Calculated properties

| compound | symmetry | system | measured | theory | V/N [Å³ per atom] |
|---|---|---|---|---|---|
| InBaGeH | #156 | - | - | DFT-r2SCAN | 23.9 |
| Ir2S3 | #60 | without spin polarization | - | DFT-PBE | 16.0 |
| Ag2SrAs2 | #139 | - | - | DFT-r2SCAN | 22.2 |
| ZrNa2F6 | #31 | - | ZrNa2F6 (P21/c): volume = 13.34 Å³/atom (diffraction) | DFT-PBEsol | 13.2 |
| K3PtH6 | Cmmm | - | - | DFT-r2SCAN | 16.0 |
| rocksalt LaAs | - | - | volume = 29.09 Å³/atom (diffraction) | optB88-vdW | 29.9 |
| Fe2O3 | Pna21 | - | volume = 10.56 Å³/atom (diffraction) | r²SCAN+U | 10.7 |
| β-PbO2 | - | - | volume = 13.88 Å³/atom (diffraction) | r²SCAN+rVV10 | 14.0 |
| Ag3F13 | P-1 | - | - | DFT-PBE | 17.5 |
| InBF4 | F-43m | - | InBF4 (Pnma): volume = 16.09 Å³/atom (diffraction) | DFT-HSE06 | 18.0 |
| BiTe2 | #12 | - | - | r²SCAN+rVV10 | 34.9 |
| Be2LiF5 | #20 | - | - | r²SCAN+rVV10 | 10.9 |
| LaBe2 | P6/mmm | - | - | r²SCAN+rVV10 | 19.8 |
| Ni2TaLiSb2 | #160 | - | - | DFT-r2SCAN | 17.2 |
| P3N3Br3F3 | Cmc21 | - | volume = 21.12 Å³/atom (diffraction) | r²SCAN+D4 | 20.1 |
| KB2PO6 | P21 | - | - | DFT-r2SCAN | 10.5 |
| Au2Hg3S4 | #50 | - | - | DFT-r2SCAN | 25.3 |
| PdZnO3 | #161 | - | - | vdW-DF-cx | 10.4 |
| NiVSb2 | #51 | - | - | DFT-r2SCAN | 19.0 |
| TaCs2O3F | #65 | - | - | r²SCAN+rVV10 | 18.0 |
| MgLuCsSe3 | #63 | - | - | r²SCAN+rVV10 | 30.0 |
| LiF | Fm-3m | at 6 GPa | LiF (Fm-3m) at ambient pressure: volume = 8.17 Å³/atom (diffraction) | PBE+D3 | 7.6 |
| ordered Ge0.25Si0.75 | #156 | +0.8% (0001) biaxial strain | - | AM05 | 21.0 |
| ZnOHF | #186 | - | ZnOHF (Pnma): volume = 9.38 Å³/atom (diffraction) | r²SCAN+rVV10 | 9.4 |
| WS4 | C2 | - | - | r²SCAN+D4 | 21.0 |
| InAlN2 | P3m1 | -3.6% biaxial strain in the (10-10) plane | - | DFT-PBEsol | 12.4 |
| CaDyV2O6 | P21 | - | - | r²SCAN+U | 11.0 |
| Cd2SrSb2 | #164 | - | volume = 30.04 Å³/atom (diffraction) | PET-MAD-S 1.6 (machine-learned potential) | 30.7 |
| NiRa2N2 | #139 | - | - | DFT-r2SCAN | 23.2 |
| Al4Si4C7 | #166 | - | - | r²SCAN+rVV10 | 10.8 |
| SrCsBr3 | #62 | - | - | DFT-PBE | 41.2 |
| portlandite CaH2O2 | - | +4.5% (0001) biaxial strain | unstrained CaH2O2 (P-3m1): volume = 10.96 Å³/atom (298 K, diffraction) | CHGNet 0.3.0+D3(BJ) (machine-learned potential) | 11.1 |